Calculated properties

r2SCAN predicts that PuMn2Si2 (space group I4/mmm, no. 139) has a highest spin moment in any atom-centred sphere of 4.88 μB.
r2SCAN+rVV10 predicts that NbSeS (space group R3m, no. 160) has a highest spin moment in any atom-centred sphere of 0.45 μB.
r2SCAN predicts that Ga2AlCrS6 (space group C2/c, no. 15) has a highest spin moment in any atom-centred sphere of 2.73 μB.
r2SCAN predicts that La2FePt3Ge4 (space group P-4m2, no. 115) has a highest spin moment in any atom-centred sphere of 2.88 μB.
r2SCAN predicts that Ba3Ru2IrO9 (space group R-3m, no. 166) has a highest spin moment in any atom-centred sphere of 1.08 μB.
r2SCAN+U gives RbFeAs2O7 (space group P-1, no. 2) a highest spin moment in any atom-centred sphere of 4.06 μB.
r2SCAN+U gives K2Co3V2O8(OH)2 (space group C2/m, no. 12) a highest spin moment in any atom-centred sphere of 2.59 μB.
r2SCAN+rVV10 predicts that MnSiS4 (space group C2/m) has a highest spin moment in any atom-centred sphere of 2.94 μB.
r2SCAN+rVV10 gives MnPSe3 (space group C2/m, no. 12) a highest spin moment in any atom-centred sphere of 4.38 μB. Experiment gives MnPSe3 (R-3) an ordered moment of 4.67 μB (for Mn, give or take 0.15, at 15 K, by neutron total scattering, on a powder).
r2SCAN+rVV10 gives MnTa2S6 (space group C2/m, no. 12) a highest spin moment in any atom-centred sphere of 3.12 μB.
r2SCAN+U gives BiNi4O8 (space group R-3, no. 148) a highest spin moment in any atom-centred sphere of 1.64 μB.
r2SCAN predicts that Ti12NiAl3 (space group P4/mmm, no. 123) has a highest spin moment in any atom-centred sphere of 0.66 μB.
r2SCAN predicts that UMnB4 (space group Pbam, no. 55) has a highest spin moment in any atom-centred sphere of 1.66 μB and a ΔE (lowest non-altermagnetic order minus lowest altermagnetic order) of -4.7 meV per magnetic atom.
r2SCAN+U predicts that Rb3Co(NO3)Cl4 (space group Pnma, no. 62) has a highest spin moment in any atom-centred sphere of 2.58 μB and a ΔE (lowest non-altermagnetic order minus lowest altermagnetic order) of -0.3 meV per magnetic atom.
r2SCAN+rVV10 gives Tl3La2USe6 (space group C2/m, no. 12) a highest spin moment in any atom-centred sphere of 2.62 μB.
r2SCAN predicts that Cr2MnAl (space group Immm, no. 71) has a highest spin moment in any atom-centred sphere of 3.40 μB.
r2SCAN+U predicts that Ba2MnSi2O7 (space group P42/mnm, no. 136) has a highest spin moment in any atom-centred sphere of 4.09 μB and a ΔE (lowest non-altermagnetic order minus lowest altermagnetic order) of -0.7 meV per magnetic atom. As measured, Ba2MnSi2O7 (P-421m) has an ordered moment of 4.1 μB (powder, for Mn, neutron diffraction at 0.53 TN).
r2SCAN predicts that YCo4In6 (space group C2, no. 5) has a highest spin moment in any atom-centred sphere of 1.60 μB and a ΔE (lowest non-altermagnetic order minus lowest altermagnetic order) of -129 meV per magnetic atom.
r2SCAN predicts that CrRh (space group Pmma, no. 51) has a highest spin moment in any atom-centred sphere of 2.76 μB.
r2SCAN gives TiCoNiSi (space group F-43m, no. 216) a highest spin moment in any atom-centred sphere of 1.24 μB.
r2SCAN+U+rVV10 predicts that Cs3Ti2Cl9 (space group P63/mmc, no. 194) has a highest spin moment in any atom-centred sphere of 0.80 μB, an average spin splitting within 1 eV below the valence band maximum of 0.000 eV, an average spin splitting in the lowest 1 eV of unoccupied states of 0.00 eV and a ΔE (lowest non-altermagnetic order minus lowest altermagnetic order) of 0.1 meV per magnetic atom.
r2SCAN predicts that CrPd12Bi3 (space group P4/mmm, no. 123) has a highest spin moment in any atom-centred sphere of 3.57 μB.
r2SCAN gives Ti5CuGa3 (space group P63/mcm) a highest spin moment in any atom-centred sphere of 0.52 μB.
r2SCAN+U predicts that low-temperature orthorhombic La2NiO4 has a highest spin moment in any atom-centred sphere of 1.61 μB, an average spin splitting within 1 eV below the valence band maximum of 0.015 eV, an average spin splitting in the lowest 1 eV of unoccupied states of 0.010 eV and a ΔE (lowest non-altermagnetic order minus lowest altermagnetic order) of -0.2 meV per magnetic atom. In the lab, it shows an ordered moment of 1.7 μB (for Ni, roughly, by neutron diffraction).